DFT-PBEsol gives ordered W0.5Mo0.5GeSi (P4/mmm, no. 123) an elastic stiffness constant C33 of 450.2 GPa, an elastic stiffness constant C44 of 182.4 GPa, a VRH Poisson's ratio of 0.175, a longitudinal sound speed in the polycrystalline material of 6.757 km/s, a S-wave velocity of the polycrystalline material of 4.242 km/s and a θD from elastic constants of 575.9 K.
r2SCAN+D3 gives B1 PbS an elastic stiffness constant C33 of 148 GPa, an elastic stiffness constant C44 of 20.4 GPa and an elastic stiffness constant C66 of 20.4 GPa. In experiments on PbS (Fm-3m), the C44 is 25 GPa (galena, single crystal, 298 K).
revTPSS predicts that rock-salt NaCl has an elastic stiffness constant C33 of 51.5 GPa, an elastic stiffness constant C44 of 12.3 GPa and an elastic stiffness constant C66 of 12.3 GPa. Experiment gives NaCl (Fm-3m) a C44 of 12.6 GPa (single crystal, 298 K, adiabatic) and a C66 of 12.8 GPa (single crystal).
vdW-DF-cx predicts that cubic BaTiO3 (Pm-3m, no. 221) has an elastic stiffness constant C33 of 318 GPa, an elastic stiffness constant C44 of 127 GPa and an elastic stiffness constant C66 of 127 GPa. In the lab, it shows a C44 of 108 GPa (cubic, single crystal, paraelectric phase).
DFT-r2SCAN predicts that La3PdNi2 (P4/mmm) has an elastic stiffness constant C33 of 115.2 GPa, an elastic stiffness constant C44 of 8.77 GPa, a VRH Poisson's ratio of 0.399, a longitudinal sound speed in the polycrystalline material of 3.413 km/s, a S-wave velocity of the polycrystalline material of 1.398 km/s and a θD from elastic constants of 165.9 K.
rVV10 gives Ca4PdCuZn2 (P-6m2, no. 187) an elastic stiffness constant C33 of 31.19 GPa, an elastic stiffness constant C44 of 11.83 GPa and a VRH Poisson's ratio of 0.327.
DFT-PBEsol gives Pt5AlGe (P4/mmm) (on the lattice of Pt5InGe) an elastic stiffness constant C33 of 239.6 GPa, an elastic stiffness constant C44 of 80.00 GPa, a VRH Poisson's ratio of 0.324, a longitudinal sound speed in the polycrystalline material of 4.107 km/s, a S-wave velocity of the polycrystalline material of 2.094 km/s and a θD from elastic constants of 276.5 K.
r2SCAN+rVV10 predicts that YbTe (Fm-3m) has an elastic stiffness constant C33 of 121 GPa, an elastic stiffness constant C44 of 22.3 GPa and an elastic stiffness constant C66 of 22.3 GPa.
rVV10 predicts that hcp Tb has an elastic stiffness constant C33 of 85.7 GPa, an elastic stiffness constant C44 of 22.1 GPa and an elastic stiffness constant C66 of 24.3 GPa. Measurements on it find a C33 of 74.4 GPa (hexagonal, single crystal, 298 K) and a C44 of 21.6 GPa (295 K, measured values compiled by Hearmon).
DFT-PBEsol gives Nb2WMo4 (R3m, no. 160) an elastic stiffness constant C33 of 379.1 GPa, an elastic stiffness constant C44 of 133.8 GPa, a VRH Poisson's ratio of 0.308, a longitudinal sound speed in the polycrystalline material of 6.047 km/s, a S-wave velocity of the polycrystalline material of 3.184 km/s and a θD from elastic constants of 421.4 K.
BLYP gives cubic BAs (F-43m) an elastic stiffness constant C33 of 250 GPa, an elastic stiffness constant C44 of 136 GPa and an elastic stiffness constant C66 of 136 GPa. Experiment gives it a C44 of 173 GPa (single crystal, 295 K, picosecond interferometry).
optB88-vdW gives PdCrO2 delafossite an elastic stiffness constant C33 of 497 GPa, an elastic stiffness constant C44 of 47.6 GPa and an elastic stiffness constant C66 of 62.2 GPa.
DFT-HSE06 gives MgScGa2 (P4/mmm, no. 123) an elastic stiffness constant C33 of 153.9 GPa, an elastic stiffness constant C44 of 61.34 GPa, a VRH Poisson's ratio of 0.178, a longitudinal sound speed in the polycrystalline material of 5.631 km/s, a S-wave velocity of the polycrystalline material of 3.525 km/s and a θD from elastic constants of 440.2 K.
rVV10 gives Ni2SiO4 spinel an elastic stiffness constant C33 of 325 GPa, an elastic stiffness constant C44 of 84.2 GPa and an elastic stiffness constant C66 of 84.2 GPa. Measurements on Ni2SiO4 (Fd-3m) find a C44 of 106 GPa (single crystal, 293 K, Brillouin spectroscopy).
r2SCAN+D3(BJ) gives ordered Zr0.2Ti0.8Se2 (P-3m1, no. 164) an elastic stiffness constant C33 of 36.67 GPa, an elastic stiffness constant C44 of 14.11 GPa and a VRH Poisson's ratio of 0.216.
DFT-HSE06 gives NbPtSi2 (P4/nmm, no. 129) an elastic stiffness constant C33 of 285.4 GPa, an elastic stiffness constant C44 of 106.1 GPa, a VRH Poisson's ratio of 0.255, a longitudinal sound speed in the polycrystalline material of 5.981 km/s, a S-wave velocity of the polycrystalline material of 3.429 km/s and a θD from elastic constants of 458.8 K.
DFT-PBEsol predicts that TaV2N3 (R32) has an elastic stiffness constant C33 of 901.6 GPa, an elastic stiffness constant C44 of 260.6 GPa, a VRH Poisson's ratio of 0.212, a longitudinal sound speed in the polycrystalline material of 8.422 km/s, a S-wave velocity of the polycrystalline material of 5.089 km/s and a θD from elastic constants of 799.0 K.
DFT-PBEsol gives MgSn2Bi2 (R-3m, no. 166) an elastic stiffness constant C33 of 51.82 GPa, an elastic stiffness constant C44 of 27.56 GPa, a VRH Poisson's ratio of 0.308, a longitudinal sound speed in the polycrystalline material of 2.993 km/s, a S-wave velocity of the polycrystalline material of 1.576 km/s and a θD from elastic constants of 170.2 K.
DFT-PBEsol predicts that Sc2Rh3Ge (R-3m, no. 166) has an elastic stiffness constant C33 of 312.0 GPa, an elastic stiffness constant C44 of 46.71 GPa, a directionally averaged bare plasma frequency of 4.340 eV, a bare in-plane plasma frequency ωp,ab of 3.159 eV, a c-axis Drude plasma frequency of 6.045 eV and a ρ × λ (directional average) of 11.16 10⁻¹⁶ Ω m².
BEEF-vdW predicts that sapphire (Al2O3) has an elastic stiffness constant C33 of 457 GPa, an elastic stiffness constant C44 of 129 GPa and an elastic stiffness constant C66 of 152 GPa. Measurements on Al2O3 (R-3c) find a C33 of 500.8 GPa (trigonal (rhombohedral), single crystal), a C44 of 147.4 GPa (sapphire, single crystal, 293 K, synthetic, ultrasonic) and a C66 of 170.5 GPa (corundum, single crystal).
DFT-r2SCAN predicts that orthorhombic InVO4 has an elastic stiffness constant C33 of 151 GPa, an elastic stiffness constant C44 of 49.0 GPa and an elastic stiffness constant C66 of 36.6 GPa.
optB88-vdW gives Sr2SbBr (I41/amd) an elastic stiffness constant C33 of 43.90 GPa, an elastic stiffness constant C44 of 13.05 GPa, a VRH Poisson's ratio of 0.234, a longitudinal sound speed in the polycrystalline material of 3.502 km/s, a S-wave velocity of the polycrystalline material of 2.063 km/s and a θD from elastic constants of 205.1 K.
DFT-r2SCAN predicts that TaRu2Al5 (I4/mmm, no. 139) (P = 6 GPa) has an elastic stiffness constant C33 of 243.4 GPa, an elastic stiffness constant C44 of 115.4 GPa, a VRH Poisson's ratio of 0.261, a longitudinal sound speed in the polycrystalline material of 6.439 km/s, a S-wave velocity of the polycrystalline material of 3.662 km/s and a θD from elastic constants of 499.5 K.
DFT-r2SCAN predicts that KAl3(SO4)2(OH)6 (R-3m, no. 166) has an elastic stiffness constant C33 of 71.2 GPa, an elastic stiffness constant C44 of 44.8 GPa and an elastic stiffness constant C66 of 72.6 GPa.